{"formula": "ZrTi2O5", "sg": "C2/m", "xc": "r2SCAN+U", "cell volume per atom [A^3/atom]": 12}
{"formula": "Pr4MgNi", "sg": "F-43m", "xc": "DFT-r2SCAN", "cell volume per atom [A^3/atom]": 30}
{"formula": "BaPd3Ag2", "sg": "P6/mmm", "xc": "DFT-r2SCAN", "cell volume per atom [A^3/atom]": 20}
{"formula": "Na4CeO4", "sg": "C2/m", "xc": "DFT-r2SCAN", "cell volume per atom [A^3/atom]": 15}
{"formula": "Co2GeP", "sg": "Pmn2_1", "xc": "DFT-r2SCAN", "cell volume per atom [A^3/atom]": 12}
{"formula": "zinc-blende ZnTe", "xc": "PBEsol+D3(BJ)", "cell volume per atom [A^3/atom]": 27, "lab value": "volume 28.08 Å³/atom (diffraction)"}
{"formula": "half-Heusler ZrPdPb", "sg": "F-43m", "xc": "DFT-r2SCAN", "cell volume per atom [A^3/atom]": 22}
{"formula": "PbFCl-type BaHBr", "xc": "r2SCAN+rVV10", "cell volume per atom [A^3/atom]": 25, "lab value": "volume 25.79 Å³/atom (diffraction)"}